| Compound | Space group | Case | Method | Remark | Result | experiment |
|---|---|---|---|---|---|---|
| CaPtHf2O6 | Cmmm | - | DFT-HSE06 | - | computed band gap 2.46 eV | - |
| CaCuF$_{6}$ | #148 | - | SevenNet-0 (machine-learned potential) | - | formation energy -2.12 eV per atom | - |
| Al$_{4}$NAs$_{3}$ | #38 | (010) biaxial strain, ε = +1% | PET-OMAD-S (machine-learned potential) | - | lowest optical phonon at the zone centre (negative if imaginary) 46.31 cm⁻¹ | - |
| TeS | #1 | - | r2SCAN+SOC | The undoped crystal's own electrons and holes change the coefficient by 10 μV/K or more up to 10¹⁸ per cm³ at 900 K, and the second set's often at heavier doping and lower temperature too. Those values hang on the gap, and on giving electrons and holes the same relaxation time. r2SCAN usually makes a gap too narrow. HSE06 gives these bands a gap of 1.33 eV | undoped conductivity over relaxation time (600 K) 0.00091 ×10¹⁸ per Ω m s; undoped conductivity over relaxation time (900 K) 0.034 ×10¹⁸ per Ω m s | - |
| Ag$_{2}$Br$_{4}$Cl | #12 | - | r2SCAN+rVV10 | - | formation energy -0.29 eV per atom | - |
| LaMg6Zn6 | Immm | - | DFT-r2SCAN | - | nearest neighbours (Zn–Zn) 2.69 Å; nearest neighbours (Mg–Zn) 2.79 Å; nearest neighbours (Mg–Mg) 2.84 Å; nearest neighbours (La–Mg) 3.30 Å | - |
| MnFeGaO$_{4}$ | #74 | absolute temperature 600 K | r2SCAN+U | - | frequency below which heat is carried in 100 nm grains (50%) 85 cm-1; frequency below which heat is carried in 100 nm grains (90%) 239 cm-1 | - |
| ZnH$_{2}$Cl$_{2}$ | #131 | - | r2SCAN+rVV10 | - | volume 18.1 Å³ per atom | - |
| Sc$_{2}$S$_{3}$ (scandium sesquisulfide) | #70 | - | DFT-r2SCAN | - | specific heat at 300 K 0.608 J/(g K) | - |
| P-4m2 AlGaAs2(112) [zincblende (110)] on P-4m2 AlInAs2(100) [zincblende (110)], fit 4 | - | - | r2SCAN+rVV10 with dielectric-dependent hybrid r2SCAN band edges | not checked against measurements | valence offset (film less substrate) -0.15 eV; conduction offset (film less substrate) 0.11 eV | - |
| Y$_{4}$ZrAg$_{5}$ | #123 | - | DFT-r2SCAN | - | electrons per atom (filled shells, Y 4d) 2.1; band centre from the Fermi level (filled shells, Y 4d) -1.89 eV; electrons per atom (filled shells, Zr 4d) 3.1; band centre from the Fermi level (filled shells, Zr 4d) -1.57 eV; electrons per atom (filled shells, Ag 4d) 9.7; band centre from the Fermi level (filled shells, Ag 4d) -5.23 eV | - |
| rocksalt RbH | Fm-3m, cubic | K substituting for Rb, equilibrated with the crystal's decomposition phases | r2SCAN+rVV10 with HSE06 band edges | further charges may be stable | formation energy with Fermi level in mid gap 0.02 eV | - |
| (0001)-oriented Ta$_{4}$AlC$_{3}$ surface | #194 | - | DFT-r2SCAN | - | surface energy 2.38 J/m² | - |
| Cu$_{5}$ZnSe | #123 | - | DFT-PBEsol | - | volume 13.4 Å³ per atom | - |
| Sn$_{4}$TeSe$_{3}$ | #31 | - | r2SCAN+rVV10 | - | density 5.97 g/cm³; energy above competing phases 49 meV/atom; cohesive energy 3.41 eV/atom | - |
| half-Heusler ScPtSb | F-43m | Ge on Sb's site | DFT-HSE06 | - | transition level above valence band (0/-1) 0.02 eV; transition level below conduction band (0/-1) 0.92 eV | - |
| SrMg$_{2}$FeH$_{8}$ | #164 | - | DFT-r2SCAN | - | computed band gap 2.25 eV | - |
| La$_{4}$TeSe$_{3}$At$_{4}$ | #8 | - | HSE06+D3(BJ) | without LO-TO splitting | highest zone-center phonon 186 cm⁻¹ | - |
| BaMg2Bi2 | P-3m1 | - | r2SCAN+rVV10 | - | volume 33.8 Å³ per atom | volume = 33.63 Å³/atom (diffraction) |
| Lu$_{3}$ScO$_{6}$ | #148 | absolute temperature 300 K | DFT-r2SCAN | - | lattice thermal conductivity within one 100 nm grain (a) 6.1 W/(m K); lattice thermal conductivity within one 100 nm grain (b) 6.1 W/(m K); lattice thermal conductivity within one 100 nm grain (c) 5.2 W/(m K) | - |
| V$_{4}$MoCr$_{3}$ | #47 | - | DFT-r2SCAN | - | formation energy 0.01 eV per atom | - |
| Re1 S2 Se4 Sn2 | No. 156 | - | rVV10 | - | bulk modulus 33 GPa | - |
| BaZnOTe | P3m1 | - | r2SCAN+rVV10 | - | electron density of states mass 0.30 m_e; effective density of conduction states at 300 K 4.1e+18 per cm³; distance to the next conduction band 0.91 eV; hole mass 0.58 m_e; hole density of states mass 1.2 m_e; effective density of valence states at 300 K 3.3e+19 per cm³ | - |
| AcB$_{3}$O$_{6}$ | #72 | - | DFT-r2SCAN | - | hole mass (along c) 1.0 m_e; hole mass (along b) 4.0 m_e; hole mass (along a) 27 m_e | - |
| CsGeSb | #62 | - | DFT-HSE06 | - | computed band gap 2.27 eV | - |
| AlSiS | #166 | absolute temperature 600 K | r2SCAN+rVV10 | - | frequency below which heat is carried (50%) 100 cm-1; frequency below which heat is carried (90%) 190 cm-1 | - |
| C$_{13}$H$_{10}$N$_{4}$O$_{5}$ | #5 | (010) biaxial strain, ε = -3% | HISS | - | computed band gap 3.27 eV | - |
| Fe$_{4}$IrCuGe$_{2}$ | #115 | - | DFT-PBEsol | - | density 10.75 g/cm³; mean distance to the nearest neighbour 2.536 Å; lattice constant a 3.700 Å; lattice constant c 7.048 Å; mean distance from the Cu site to its 8 nearest neighbours 2.530 Å | - |
| Y4SnTe4 | C2/m | - | v2-sregTM | - | density of states within about 0.4 eV of the Fermi level 0.135 states/eV per atom | - |
| MgZn$_{2}$Ti$_{3}$O$_{8}$ | #12 | - | r2SCAN+U and HSE06 | - | strongest infrared line 298 cm-1; strongest infrared line's intensity 1732 km/mol; total infrared intensity 14458 km/mol; highest polar longitudinal frequency 728 cm-1 | - |
| TaFe$_{4}$In | #216 | point defect N$_\text{i}$[0], 24-atom supercell, elemental reference states | DFT (LDA) | doubtful: it includes the strain energy of another functional's geometry | formation energy -0.53 eV | - |
| chalcopyrite InAlAs$_{2}$ | #122 | - | r2SCAN+rVV10 | - | rms displacement along one axis at 298 K (In) 0.103 Å; rms displacement along one axis at 298 K (Al) 0.096 Å; rms displacement along one axis at 298 K (As) 0.092 Å | - |